Simulation summary

Calculations on FeCoAl2 (#123) with DFT (r2SCAN) yield an energy above hull of 15 meV/atom, a cohesive energy of 4.52 eV/atom, a states at Fermi level of 0.26 per eV per atom, an unenhanced Sommerfeld coefficient of 2.48 mJ/(mol K²) and a density of 5.86 g/cm³. With r²SCAN+rVV10, we obtain for Ba2RhPd3Bi4 (#115) an energy above hull of 19 meV/atom, a cohesive energy of 4.02 eV/atom, a states at Fermi level of 0.59 per eV per atom, an unenhanced Sommerfeld coefficient of 13.8 mJ/(mol K²), a density of 9.87 g/cm³ and a formation energy with spin-orbit coupling of -0.607 eV/atom. In the lab, SrFe2As2 (I4/mmm) shows a Sommerfeld coefficient of 6.5 mJ/(mol K²) (in the distorted spin-density-wave phase, at low temperatures, from the heat capacity, on a single crystal) and a density of 6.098 g/cm³ (ThCr2Si2 type, single crystal, 250 K, single-crystal x-ray diffraction). Calculations on SrFe2As2 (I4/mmm) with DFT (r2SCAN) yield an energy above hull of 0.0 meV/atom, a cohesive energy of 4.02 eV/atom, a states at Fermi level of 0.08 per eV per atom, an unenhanced Sommerfeld coefficient of 1.00 mJ/(mol K²) and a density of 5.80 g/cm³. Calculations on BaPd5Si3 (Cmcm) with DFT (r2SCAN) yield an energy above hull of 0.0 meV/atom, a cohesive energy of 4.80 eV/atom, a states at Fermi level of 0.36 per eV per atom, an unenhanced Sommerfeld coefficient of 7.56 mJ/(mol K²) and a density of 7.80 g/cm³. Calculations on La3IrIn3Sn2 (#189) with DFT (r2SCAN) yield an energy above hull of 0.0 meV/atom, a cohesive energy of 4.44 eV/atom, a states at Fermi level of 0.26 per eV per atom, an unenhanced Sommerfeld coefficient of 5.58 mJ/(mol K²), a density of 8.19 g/cm³ and a formation energy with spin-orbit coupling of -0.814 eV/atom. Calculations on Zr6CoIn2 (P-62m) with DFT (r2SCAN) yield an energy above hull of 23 meV/atom, a cohesive energy of 5.15 eV/atom, a states at Fermi level of 0.84 per eV per atom, an unenhanced Sommerfeld coefficient of 17.91 mJ/(mol K²) and a density of 7.15 g/cm³. Calculations on Sc3Pd4Si4 (#71) with DFT (r2SCAN) yield an energy above hull of 6 meV/atom, a cohesive energy of 5.24 eV/atom, a states at Fermi level of 0.49 per eV per atom, an unenhanced Sommerfeld coefficient of 12.8 mJ/(mol K²) and a density of 6.28 g/cm³. Calculations on Nb3PSe3 (P63/m) with DFT (r2SCAN) yield an energy above hull of 4 meV/atom, a cohesive energy of 5.38 eV/atom, a states at Fermi level of 0.43 per eV per atom, an unenhanced Sommerfeld coefficient of 7.00 mJ/(mol K²) and a density of 6.14 g/cm³. Calculations on Fe2Ni5Ir2 (#12) with DFT (r2SCAN) yield an energy above hull of 94 meV/atom, a cohesive energy of 5.23 eV/atom, a states at Fermi level of 0.88 per eV per atom, an unenhanced Sommerfeld coefficient of 18.72 mJ/(mol K²), a density of 12.24 g/cm³ and a formation energy with spin-orbit coupling of -0.025 eV/atom. Calculations on Sc4C2TeS (#187) with DFT (r2SCAN) yield an energy above hull of 7 meV/atom, a cohesive energy of 5.85 eV/atom, a states at Fermi level of 0.18 per eV per atom, an unenhanced Sommerfeld coefficient of 3.36 mJ/(mol K²), a density of 4.51 g/cm³ and a formation energy with spin-orbit coupling of -1.279 eV/atom. Calculations on Ag6CuF12 (#148) with DFT (r2SCAN) yield an energy above hull of 9 meV/atom, a cohesive energy of 3.05 eV/atom, a states at Fermi level of 0.35 per eV per atom, an unenhanced Sommerfeld coefficient of 15.8 mJ/(mol K²) and a density of 5.79 g/cm³. Calculations on Sc3NiAl2 (#123) with DFT (r2SCAN) yield an energy above hull of 55 meV/atom, a cohesive energy of 4.46 eV/atom, a states at Fermi level of 0.43 per eV per atom, an unenhanced Sommerfeld coefficient of 6.12 mJ/(mol K²) and a density of 3.79 g/cm³.